1. UBaNa2OS4 [#83]: DFT-r2SCAN D_calc 4.47 g/cm^3, decomposition energy (negative if stable) 144 meV atom⁻¹, cohesive energy per atom 4.56 eV atom⁻¹
2. Mg2Li4ON2 [#160]: DFT-HSE06 calculated Eg 2.5 eV
3. LaSc5Al2O12 [Cm]: DFT-r2SCAN average volume per atom 12 Å3/atom
4. Zn2FeO3 [Cmc21], share: 35: HSE06 with 35% exact exchange HSE06 band gap with 35% exact exchange 1.71 eV
5. alpha-LiNH2 [I-4]: DFT-HSE06 calculated Eg 4.9 eV
6. PbBI5 [#82]: r2SCAN+rVV10 largest principal effective mass of holes 4.40 mₑ, splitting between the top two valence bands at the VBM 0.45 eV, smallest vertical gap to the next band up among states near the conduction band edge 0.08 eV, minimum energy spacing between the highest and second-highest valence bands near the band edge 0.37 eV, limited electron density-of-states effective mass 2.28 mₑ
7. MgPbGe2Cl14 [#163]: DFT-HSE06 calculated Eg 3.0 eV
8. PbFCl-type calcium fluorobromide [#129]: r2SCAN+rVV10 self-trapped hole (STH) binding energy 0.67 eV, STH level depth 2.32 eV
9. fluorite-type CoSi2 [Fm-3m]: PET-OMat-S (machine-learned potential) average volume per atom 13 Å3/atom; vs experiment: volume 12.87 Å³/atom (diffraction)
10. Zn2Fe3CrO8 [R-3m]: r2SCAN+U largest atomic magnetic moment 4.01 Bohr magnetons, magnetisation μ0M 0.94 T, energy by which FM order is favored over the best competing order -28 meV per magnetic atom
11. Pt2Mo5Nb [#115]: PET-OMat-S (machine-learned potential) lowest zone-center optical phonon frequency (negative if imaginary) 77.81 1/cm
12. 3R-molybdenum disulfide [#160], 2D sheet, 3L: PET-OMat-S+D3(BJ) (machine-learned potential) cleaving energy 0.5 J/m²
13. ScNi2Ga [Fm-3m]: DFT-PBEsol average volume per atom 13 Å3/atom; vs experiment: volume 13.67 Å³/atom (diffraction)
14. Zr3KC2O2 [#166], wavelength: 633, thickness: 10: PBEsol, from the optical spectrum intraband plasma energy ħω_p 3.75 eV
15. boron oxyfluoride [#156]: r2SCAN+rVV10 D_calc 3.20 g/cm^3, decomposition energy (negative if stable) 124 meV atom⁻¹, cohesive energy per atom 6.00 eV atom⁻¹
16. titanium difluoride [#225]: DFT-HSE06 largest atomic magnetic moment 1.48 Bohr magnetons, magnetisation μ0M 0.00 T, energy by which FM order is favored over the best competing order -6 meV per magnetic atom
17. AlLi3S3 [#5]: DFT-r2SCAN net magnetization 0.0 Bohr magnetons per atom
18. GaBAs2 [P-4m2], +1% biaxial strain in the (001) plane: PBEsol0 calculated Eg 1.7 eV
19. FeMnLi2O4 [#15]: PBE+U D_calc 4.11 g/cm^3
20. Pb2BaF6 [#71]: r2SCAN, of the electrons alone, at long wavelengths refr. index 1.687, Δn 0.006
21. Zn2MgO3 [#139], uniaxial strain ∥ [001]: -0.75%: DFT-PBEsol lattice constant a 3.017 Å, unit-cell parameter c 12.63 Å, D_calc 5.867 g/cm^3, nearest-neighbor distance averaged over all atoms 2.102 Å, shortest O–neighbor distance in the first coordination shell 2.094 Å, maximum distance from O to its first-shell neighbors 2.133 Å
22. CsPN2 [#15], temperature: 300: Boltzmann equation in PET-MAD, on a structure that the potential relaxed and DFT didn't fractional contribution of the wave-like channel to κph at T = 300 K from the BTE using a machine-learning potential (MLP) 2 %, fraction of the scattering of heat-carrying phonons arising from four-phonon (4ph) processes at 300 K in a Boltzmann transport calculation with a machine learning interatomic potential (MLIP) 20 %, phonon mean-free-path at a normalised accumulated thermal conductivity of 0.5 at 300 K (Peierls–Boltzmann equation, ML interatomic potential) 23.8 nm
23. Sr2NI [R-3m]: DFT-PBEsol lowest zone-center optical phonon frequency (negative if imaginary) 65.93 1/cm, average lattice thermal conductivity at 300 K 2.803 W/(m·K), basal-plane (⊥ c) lattice thermal conductivity at T = 300 K 3.158 W/(m·K), c-axis phonon thermal conductivity κph at T = 300 K 2.095 W/(m·K), isotopically pure lattice thermal conductivity κ_pure at 300 K, averaged over x, y and z 2.806 W/(m·K)
24. Cu3CsSe2 [#5]: DFT-HSE06 calculated smallest direct gap 3.08 eV, D_calc 3.89 g/cm^3, decomposition energy (negative if stable) 72 meV atom⁻¹